{"compound": "TaW5Mo6", "space_group": "No. 71", "method": "DFT-r2SCAN", "shear modulus [GPa]": 139, "Young's modulus [GPa]": 359, "Poisson ratio": 0.29, "density [g/cm³]": 14.6, "hydrostatic bulk modulus [GPa]": 288, "universal anisotropy index": 0.14}
{"compound": "ordered SnSe0.5S1.5", "space_group": "No. 31", "method": "r²SCAN+rVV10", "shear modulus [GPa]": 21.6, "Young's modulus [GPa]": 53.5, "Poisson ratio": 0.24, "density [g/cm³]": 4.76, "hydrostatic bulk modulus [GPa]": 24.5, "universal anisotropy index": 5.1}
{"compound": "U2(C2O4)F6·2H2O", "space_group": "No. 15", "method": "r²SCAN+U", "shear modulus [GPa]": 29.2, "Young's modulus [GPa]": 74.1, "Poisson ratio": 0.27, "density [g/cm³]": 5.25, "hydrostatic bulk modulus [GPa]": 42.3, "universal anisotropy index": 2.7}
{"compound": "Mn2MoO5", "space_group": "No. 141", "method": "DFT-r2SCAN", "shear modulus [GPa]": 32, "Young's modulus [GPa]": 86}
{"compound": "La3AgSnSe7", "space_group": "P63", "method": "r²SCAN+rVV10", "shear modulus [GPa]": 27.8, "Young's modulus [GPa]": 71.5, "Poisson ratio": 0.29, "density [g/cm³]": 6.24, "hydrostatic bulk modulus [GPa]": 55.5, "universal anisotropy index": 0.15, "experimental value": "density = 6.29 g/cm³ (hexagonal, single crystal, X-ray density)"}
{"compound": "Ca5Mg3", "space_group": "No. 65", "method": "DFT-r2SCAN", "shear modulus [GPa]": 11.9, "Young's modulus [GPa]": 30.5, "Poisson ratio": 0.28, "density [g/cm³]": 1.66, "hydrostatic bulk modulus [GPa]": 22.9, "universal anisotropy index": 3.9}
{"compound": "La4Sb2AsTe", "space_group": "No. 10", "method": "r²SCAN+rVV10", "shear modulus [GPa]": 35.5, "Young's modulus [GPa]": 89.5, "Poisson ratio": 0.26, "density [g/cm³]": 6.28, "hydrostatic bulk modulus [GPa]": 62.2, "universal anisotropy index": 1.6}
{"compound": "Zr3Pd2CuZn3", "space_group": "No. 189", "method": "DFT-r2SCAN", "shear modulus [GPa]": 46.6, "Young's modulus [GPa]": 125, "Poisson ratio": 0.35, "density [g/cm³]": 8.16, "hydrostatic bulk modulus [GPa]": 136, "universal anisotropy index": 1.0}
{"compound": "hexagonal Na3Bi", "space_group": "P63/mmc", "method": "r²SCAN+rVV10", "shear modulus [GPa]": 12.9, "Young's modulus [GPa]": 31.8, "Poisson ratio": 0.23, "density [g/cm³]": 3.81, "hydrostatic bulk modulus [GPa]": 19.6, "universal anisotropy index": 0.68, "experimental value": "density = 3.7 g/cm³ (X-ray density)"}
{"compound": "ReTeS", "space_group": "No. 216", "method": "DFT-r2SCAN", "shear modulus [GPa]": 48.6, "Young's modulus [GPa]": 121, "Poisson ratio": 0.25, "density [g/cm³]": 8.82, "hydrostatic bulk modulus [GPa]": 80.3, "universal anisotropy index": 0.10}
{"compound": "Er2Ru2O7", "space_group": "No. 227", "method": "DFT-r2SCAN", "shear modulus [GPa]": 100, "Young's modulus [GPa]": 260, "Poisson ratio": 0.30, "density [g/cm³]": 8.41, "hydrostatic bulk modulus [GPa]": 216, "universal anisotropy index": 0.01}
{"compound": "CaAl2As2", "space_group": "R-3m", "method": "DFT-r2SCAN", "shear modulus [GPa]": 44, "Young's modulus [GPa]": 108}
{"compound": "SrSc4O6", "space_group": "No. 63", "method": "DFT-r2SCAN", "shear modulus [GPa]": 86, "Young's modulus [GPa]": 219}
{"compound": "benitoite-type KCaP3O9", "method": "DFT-r2SCAN", "shear modulus [GPa]": 22.3, "Young's modulus [GPa]": 57.9, "Poisson ratio": 0.30, "density [g/cm³]": 2.50, "hydrostatic bulk modulus [GPa]": 47.4, "universal anisotropy index": 0.06}
{"compound": "Ni2Mn3Fe(PO4)6", "space_group": "P1", "method": "r²SCAN+U", "shear modulus [GPa]": 41.8, "Young's modulus [GPa]": 115, "Poisson ratio": 0.37, "density [g/cm³]": 3.61, "hydrostatic bulk modulus [GPa]": 149, "universal anisotropy index": 4.3}
{"compound": "Tm3FeSi3", "space_group": "No. 12", "method": "DFT-r2SCAN", "shear modulus [GPa]": 73.0, "Young's modulus [GPa]": 176, "Poisson ratio": 0.21, "density [g/cm³]": 8.06, "hydrostatic bulk modulus [GPa]": 99.8, "universal anisotropy index": 0.14}
{"compound": "ordered Ba0.5Ca0.5TiO3", "space_group": "No. 38", "method": "DFT-r2SCAN", "shear modulus [GPa]": 59, "Young's modulus [GPa]": 148}
{"compound": "ordered W0.5Mo0.5C", "space_group": "No. 25", "method": "DFT-r2SCAN", "shear modulus [GPa]": 273, "Young's modulus [GPa]": 663, "Poisson ratio": 0.21, "density [g/cm³]": 12.2, "hydrostatic bulk modulus [GPa]": 381, "universal anisotropy index": 0.16, "experimental value": "W0.5Mo0.5C (alloy, P-6m2): bulk modulus = 399.9 GPa (in situ high-pressure XRD)"}
{"compound": "Sc3AsTe3", "space_group": "No. 214", "method": "DFT-r2SCAN", "shear modulus [GPa]": 35, "Young's modulus [GPa]": 86}
{"compound": "TlAsO2", "space_group": "No. 9", "method": "DFT-r2SCAN", "shear modulus [GPa]": 7, "Young's modulus [GPa]": 17}
{"compound": "Sr3Ga2N4", "space_group": "C2/c", "method": "DFT-r2SCAN", "shear modulus [GPa]": 55.2, "Young's modulus [GPa]": 139, "Poisson ratio": 0.26, "density [g/cm³]": 5.40, "hydrostatic bulk modulus [GPa]": 97.9, "universal anisotropy index": 0.55, "experimental value": "Sr3Ga2N4 (orthorhombic, Pnna): density = 5.204 g/cm³ (X-ray density)"}
{"compound": "Ba2PtSi3", "space_group": "No. 69", "method": "DFT-r2SCAN", "shear modulus [GPa]": 40, "Young's modulus [GPa]": 100}
{"compound": "TiSn3F12", "space_group": "No. 2", "method": "DFT-r2SCAN", "shear modulus [GPa]": 15, "Young's modulus [GPa]": 34}
{"compound": "Zr3TiCo8", "space_group": "R3m", "method": "DFT-r2SCAN", "shear modulus [GPa]": 77.6, "Young's modulus [GPa]": 202, "Poisson ratio": 0.30, "density [g/cm³]": 8.06, "hydrostatic bulk modulus [GPa]": 168, "universal anisotropy index": 0.20}
{"compound": "Lu4Sc2Hf4C8Bi", "space_group": "No. 10", "method": "DFT-r2SCAN", "shear modulus [GPa]": 60, "Young's modulus [GPa]": 152}
{"compound": "Pr3CoO6", "space_group": "No. 36", "method": "r²SCAN+U", "shear modulus [GPa]": 48, "Young's modulus [GPa]": 128}
{"compound": "CaY7Si8Te24", "space_group": "No. 146", "method": "DFT-r2SCAN", "shear modulus [GPa]": 8, "Young's modulus [GPa]": 20}
{"compound": "trigonal silver fulminate (AgCNO)", "space_group": "R-3", "method": "r²SCAN+rVV10", "shear modulus [GPa]": 7, "Young's modulus [GPa]": 19}
{"compound": "Ca2ZnGe2O7", "space_group": "P-421m", "method": "DFT-r2SCAN", "shear modulus [GPa]": 18, "Young's modulus [GPa]": 51}
{"compound": "Sr2In2Sn3", "space_group": "No. 12", "method": "DFT-r2SCAN", "shear modulus [GPa]": 21.6, "Young's modulus [GPa]": 54.9, "Poisson ratio": 0.27, "density [g/cm³]": 5.95, "hydrostatic bulk modulus [GPa]": 39.1, "universal anisotropy index": 0.32}
{"compound": "MgAl2SiN4", "space_group": "No. 31", "method": "DFT-r2SCAN", "shear modulus [GPa]": 123, "Young's modulus [GPa]": 306}
{"compound": "TaRuAu", "space_group": "I4mm", "method": "DFT-r2SCAN", "shear modulus [GPa]": 79.1, "Young's modulus [GPa]": 212, "Poisson ratio": 0.34, "density [g/cm³]": 16.2, "hydrostatic bulk modulus [GPa]": 222, "universal anisotropy index": 2.4}